Calculated properties

When La2O5PtSr [P4/mbm, #127] is calculated with r2SCAN (remark: has imaginary modes), the electronic permittivity is 5.16, the refractive index is 2.27, the birefringence is 0.073, the reflectance below the gap is 0.151, the electronic polarisability is 19.1 Å³ per formula unit and the highest polar longitudinal frequency is 694 cm-1.

When perovskite BiO3Rh is calculated with HSE06, the electronic permittivity is 8.22, the refractive index is 2.87, the birefringence is 0.130, the reflectance below the gap is 0.233 and the electronic polarisability is 10.3 Å³ per formula unit.

When CrNa2O4 [Cmcm, #63] is calculated with HSE06, the electronic permittivity is 2.69, the refractive index is 1.64, the birefringence is 0.013, the reflectance below the gap is 0.059 and the electronic polarisability is 8.14 Å³ per formula unit. In experiments on it, the refractive index is 1.765 (powder, at 589 nm, least principal value, grain immersion in white light).

When ScWN3 [P21/m] is calculated with r2SCAN, the electronic permittivity is 7.47, the ionic permittivity is 12.6, the refractive index is 2.73, the birefringence is 0.270, the reflectance below the gap is 0.216 and the electronic polarisability is 11.3 Å³ per formula unit.

When Mg2O8SrV2 [I41cd, #110] is calculated with r2SCAN, the electronic permittivity is 3.55, the ionic permittivity is 9.00, the refractive index is 1.88, the birefringence is 0.038, the reflectance below the gap is 0.094 and the electronic polarisability is 17.3 Å³ per formula unit.

We ran HSE06 on AsP3Ru2 [Pm, #6] and found that its electronic permittivity is 15.6, its refractive index is 3.94, its birefringence is 0.321, its reflectance below the gap is 0.355 and its electronic polarisability is 18.0 Å³ per formula unit.

When Ba2O6RuSc [Fm-3m, #225] is calculated with r2SCAN and HSE06, the electronic permittivity is 5.43, the ionic permittivity is 24.9, the refractive index is 2.33, the birefringence is 0.000, the reflectance below the gap is 0.160 and the electronic polarisability is 19.2 Å³ per formula unit.

We ran r2SCAN and r2SCAN+rVV10 on AuBaFTe [P4/nmm, #129] (remark: has imaginary modes) and found that its electronic permittivity is 7.40, its refractive index is 2.72, its birefringence is 0.644, its reflectance below the gap is 0.214, its electronic polarisability is 15.5 Å³ per formula unit and its highest polar longitudinal frequency is 315 cm-1.

We ran HSE06 on Ca2MnWO6 [P21/c] and found that its electronic permittivity is 4.39, its refractive index is 2.09, its birefringence is 0.030, its reflectance below the gap is 0.125 and its electronic polarisability is 15.2 Å³ per formula unit.

We ran HSE06 on IrO7Y3 [P21/m, #11] and found that its electronic permittivity is 5.06, its refractive index is 2.25, its birefringence is 0.110, its reflectance below the gap is 0.148 and its electronic polarisability is 19.2 Å³ per formula unit.

When L21 Fe2SiTi is calculated with HSE06, the electronic permittivity is 18.4, the refractive index is 4.29, the birefringence is 0.000, the reflectance below the gap is 0.387 and the electronic polarisability is 9.15 Å³ per formula unit.

We ran HSE06 on InMo4S8 [F-43m, #216] and found that its electronic permittivity is 9.46, its refractive index is 3.08, its birefringence is 0.000, its reflectance below the gap is 0.259 and its electronic polarisability is 43.2 Å³ per formula unit.